DFT results

Q: What does r2SCAN meta-GGA give for rhombohedral SrAsH in R3m, no. 160?
A: The volume is 22.4 Å³/atom.

Q: What does HSE06 hybrid DFT give for monoclinic Li2HgGeS3Se in Cc, no. 9?
A: The volume is 22.4 Å³/atom.

Q: What does r2SCAN meta-GGA give for triclinic ScSeS in P-1, no. 2?
A: The volume is 21.5 Å³/atom.

When LaInO3 (Pnma) is measured, the volume is 13.97 Å³/atom (295 K, diffraction).
Q: What does r2SCAN meta-GGA give for monoclinic LaInO3 in P2_1/m, no. 11?
A: The volume is 16.3 Å³/atom.

Q: What does r²SCAN+rVV10 give for orthorhombic PbYb2S4 in Pnma, no. 62?
A: The volume is 24.2 Å³/atom.

Task: estimate the r2SCAN meta-GGA result for orthorhombic NaY(CN2)2 in Pbcn, no. 60.
Answer: volume 14.3 Å³/atom

Q: What does r²SCAN+rVV10 give for NaTl2NpBr8 in P2/m?
A: The volume is 35.1 Å³/atom.

Q: What does GGA-PBEsol give for MgZnS2 in Pmc21 (-2.4% uniaxial strain along [010])?
A: The volume is 20.7 Å³/atom.

Task: estimate the r2SCAN meta-GGA result for HgAs2S4 in C2/m.
Answer: volume 23.6 Å³/atom

Task: estimate the GGA-PBEsol result for orthorhombic Sc2SSe2 in Immm, no. 71 ((001)-plane biaxial strain: +1.5%).
Answer: volume 22.7 Å³/atom

Q: What does MACE-MPA-0 (machine-learned potential) give for monoclinic Cd2SnS3 in C2/m, no. 12 (ordered C2/m structure)?
A: The volume is 22.4 Å³/atom.

Q: What does r2SCAN meta-GGA give for orthorhombic Zr3V2Ga6 in Pmmn, no. 59?
A: The volume is 17.1 Å³/atom.

Q: What does r²SCAN+rVV10 give for triclinic C17H12FNO in P-1, no. 2?
A: The volume is 9.4 Å³/atom.

Q: What does r2SCAN meta-GGA give for rhombohedral RbUO2(NO3)3 in R-3c, no. 167?
A: The volume is 15.1 Å³/atom.

Task: estimate the rev-vdW-DF2 result for rhombohedral Ge3Si6C5 in R3m, no. 160 (at 2 GPa).
Answer: volume 12.9 Å³/atom

Task: estimate the r²SCAN+rVV10 result for hexagonal YFe in P6_3/mmc, no. 194.
Answer: volume 22.9 Å³/atom